According to r²SCAN, a (10-1)-oriented surface of Cl9 Na2 O2 Pr4 [No. 11] (2 Cl termination above Cl) has a surface formation energy of 0.36 J m-2. According to vdW-DF, a (110)-oriented surface of rock-salt SrS (thickness t = 8.4 Å) has a surface ionisation energy of 3.85 eV. According to r²SCAN, the Zr 3d core level of ordered BaZr0.75Ti0.25O3 [No. 123] (reference: zirconium, in space group 194) has a binding energy below the valence band edge of 179.11 eV, a core-level binding energy shift of 0.31 eV, a core-level binding energy shift due to initial-state effects of -1.85 eV and a screening contribution to the core-level shift of 2.16 eV. At the r2SCAN and HSE06 level, Ag1 O6 P2 [No. 63] shows a band center of the strongest IR absorption of 1183 cm⁻¹, an absolute infrared intensity of the most intense band of 2604 km/mol, a total IR intensity of 9574 km/mol and a highest longitudinal-optic (LO) polar mode frequency of 1312 cm⁻¹. At the r²SCAN level, RhPd5Pt4 [C2/m] shows a C11 of 339 GPa, a C12 of 130 GPa, a C13 of 178 GPa, a C22 of 345 GPa, a C23 of 177 GPa and a C33 of 281 GPa. According to rigid-ion Morse (force field), ordered Zr0.25Ti0.75O2 [No. 6] (uniaxial strain ∥ [010]: -1.2%) has an average volume per atom of 11.9 Å³ per atom. According to r2SCAN+rVV10, suredaite (PbSnS3) has an RMS atomic displacement (S, a axis, 298 K) of 0.109 angstrom, a √⟨u_b²⟩ of S at 298 K of 0.096 angstrom and a square root of the c-axis mean-square displacement (MSD) of S at 298 K of 0.100 angstrom. At the MACE-MPA-0 (machine-learned potential) level, Al1 Na1 Se2 [No. 5] shows an average volume per atom of 36.8 Å³ per atom. As measured, Al1 Na1 Se2 (C2/c) has a volume of 24.88 Å³/atom (diffraction). At the r2SCAN with HSE06 band edges level, hydrogen at an interstitial site in Cu1 Nb13 O33 [No. 12] (remark: By its imaginary polar vibration the perfect crystal would distort at 0 K, and these numbers are for the undistorted form) shows a charge-state transition level (+/0) under the CBM of 0.00 eV. According to HSE06 with spin–orbit coupling, holes in BaYCuSeS2 [Cmcm] has a S at carrier concentration 1e+18 cm⁻³ and T = 300 K of 466 μV/K, a S at carrier concentration 1e+19 cm⁻³ and T = 300 K of 274 μV/K, a S at carrier concentration 1e+20 cm⁻³ and T = 300 K of 126 μV/K and a S at carrier concentration 1e+21 cm⁻³ and T = 300 K of 49 μV/K. At the MS0 level, ordered PbHf0.5Ti0.5O3 [No. 44] (under 12 GPa pressure) shows an average volume per atom of 13.0 Å³ per atom. According to r2SCAN+rVV10, cubic CdTe (110) on top of orthorhombic BaAu2P4 (001) has an interface separation energy of 0.54 J m-2 and a closest atomic contact across the interface of 2.53 angstrom. According to r2SCAN+rVV10 with HSE06 band edges, rhombohedral GaGeTe (0001) with a tetragonal CaCrO4 (100) overlayer has a ΔEv (CaCrO4 relative to GaGeTe) of -3.52 eV and a ΔEc (CaCrO4 relative to GaGeTe) of -0.77 eV. According to r²SCAN, La2 S5 Ti1 [No. 62] has a √⟨u²⟩ per Cartesian component for La at 0 K of 0.035 angstrom, a √⟨u²⟩ per Cartesian component for Ti at 0 K of 0.045 angstrom and a √⟨u²⟩ per Cartesian component for S at 0 K of 0.051 angstrom. According to r2SCAN+rVV10, the (110) surface of Cu2Ga2Te3Se [C2] (ending in Cu over Te and Cu, from the bulk band edges) has a CBM depth below vacuum of 4.05 eV. At the r²SCAN level, ordered Hf0.5Ti0.5Ge2 [No. 38] ((001) plane strained biaxially by +1.2%) shows a lowest zone-center optical phonon frequency (negative if imaginary) of 88.53 cm⁻¹.